Task: estimate the r2SCAN meta-GGA result for orthorhombic MnCs2Te2 [Ibam, orthorhombic].
Answer: net magnetic moment 0.00 μB per atom

Experimentally, unstrained ZnTe (zincblende, F-43m) has a static permittivity of 10.1 (single crystal, clamped).
Q: What does DFT (PBE) give for ZnTe [F-43m] (-3% uniaxial strain along [110]) (remark: doubtful)?
A: The static dielectric constant is 11.9.

Q: What does r2SCAN meta-GGA give for rhombohedral ScRbTe2 [R-3m, rhombohedral]?
A: The formation energy is -1.47 eV per atom.

Q: What does VASP (HSE06 on PBE+U geometries) give for Sr in 1000 nm of Ga20In16N36, doped to 7e16 cm⁻³?
A: The level above the valence edge is 0.7863 eV, the open-circuit voltage is 1.26 V and the log10 of the dark current is -15.9 A/cm².

Task: estimate the PBE0 result for rhombohedral Li2SbNbO6 [R3, rhombohedral].
Answer: calculated band gap 4.93 eV

Task: estimate the DFT (PBE) result for cubic VTi [Fd-3m, cubic].
Answer: density 5.35 g/cm³, energy above competing phases 101 meV/atom, cohesive energy 5.23 eV/atom and states at Fermi level 1.69 per eV per atom

In experiments on LiF (Fm-3m) at ambient pressure, a = 4.02 Å (X-ray diffraction) and the density is 2.6 g/cm³ (single crystal, 293 K).
Task: estimate the DFT (PBEsol) result for rocksalt lithium fluoride (P = 6 GPa).
Answer: lattice constant a 3.920 Å, density 2.860 g/cm³, mean distance to the nearest neighbour 1.960 Å, shortest distance from F to its first shell of neighbours 1.960 Å, longest distance from F to its first shell of neighbours 1.960 Å and change in volume -6.835 %

Task: estimate the r2SCAN meta-GGA result for hexagonal Ir3Hf7 [P6_3mc, hexagonal].
Answer: formation energy -0.66 eV per atom